Simulation summary

VW3 (space group I4/mmm)
functional: r2SCAN+rVV10
theoretical band gap: 0.00 eV

GeSe (space group Cmc21), on the lattice of SiSe
functional: N12-SX
theoretical band gap: 0.82 eV
experiment: unstrained GeSe (Pnma): band gap = 1.13 eV (single crystal, room-temperature absorption)

Li3TaSe2Te2 (space group Cmm2), +1.5% uniaxial strain along [010], other dimensions held
functional: rVV10
theoretical band gap: 1.99 eV

CuFr2Cl5 (space group P4/mmm)
functional: N12-SX
theoretical band gap: 0.00 eV

TlAu2Rb3Sb2 (space group Pm)
functional: HSE06
theoretical band gap: 0.34 eV

AlGeTe (space group P3m1)
functional: HSE06
theoretical band gap: 0.54 eV

Mn2La4As5 (space group P-3m1)
functional: HSE06
theoretical band gap: 0.00 eV

CeLiKBr6 (space group P-31c)
functional: HSE06
theoretical band gap: 2.67 eV

Zr3S3SeTe2 (space group Cm), biaxially strained by +1.5% in the (001) plane
functional: LDA
theoretical band gap: 0.00 eV

IrCoNi2Al4 (space group Pmm2)
functional: HSE06
theoretical band gap: 0.00 eV

YVNi2Sn2 (space group Pmn21)
functional: HSE06
theoretical band gap: 0.54 eV

ordered Mg0.2Zn0.8Te (space group R3m)
functional: HSE06+D3
theoretical band gap: 2.44 eV

Rh3Sc2Si5 (space group C2/c)
functional: r2SCAN
theoretical band gap: 0.00 eV

V16SnZr7O56 (space group R-3)
functional: HSE06
theoretical band gap: 4.12 eV

SnPtSc (space group P6_3mc), (11-20) slab, 9.0 Å thick layer
functional: HSE12
theoretical band gap: 0.00 eV

C15H9BrCrO3 (space group P-1)
functional: r2SCAN+rVV10
theoretical band gap: 2.89 eV

Bi4Au3AgBa2 (space group P-4m2)
functional: r2SCAN+rVV10
theoretical band gap: 0.00 eV

Zr2YLaO7 (space group Imma)
functional: HSE06
theoretical band gap: 4.98 eV

IrPTe (space group Pca2_1), at the lattice parameters of IrAsTe
functional: r2SCAN0
theoretical band gap: 2.23 eV

SnCrPdO6 (space group P4_2nm)
functional: HSE06
theoretical band gap: 2.26 eV

AgBS2 (space group P21)
functional: SCAN0
theoretical band gap: 2.97 eV

ZnSr2As2 (space group P3m1)
functional: N12-SX
theoretical band gap: 0.29 eV

AlHTe (space group P2_1/c)
functional: r2SCAN+rVV10
theoretical band gap: 1.88 eV

Mg2SbAsSe6 (space group R3)
functional: HSE06+D3
theoretical band gap: 2.18 eV

CdTl2I2Cl2 (space group I4/mmm)
functional: r2SCAN+rVV10
theoretical band gap: 2.47 eV

V5TlS8 (space group Cm)
functional: r2SCAN
theoretical band gap: 0.29 eV

GaAl4N4As (space group I-4m2)
functional: MVS
theoretical band gap: 0.00 eV

RbCaPu2Cl8 (space group P2/m)
functional: HSE06
theoretical band gap: 0.00 eV

Sc2CSe (space group R-3m)
functional: HSE06
theoretical band gap: 0.00 eV

Hg2CdMgSe4 (space group I-42m), biaxially strained by +1% in the (110) plane
functional: HSE06
theoretical band gap: 1.03 eV

ZrCl2Br2 (space group P2/c)
functional: SCAN0
theoretical band gap: 5.18 eV

CdAg2SiS2Se2 (space group C2), uniaxially strained by -1.6% along [010]
functional: B3LYP
theoretical band gap: 2.04 eV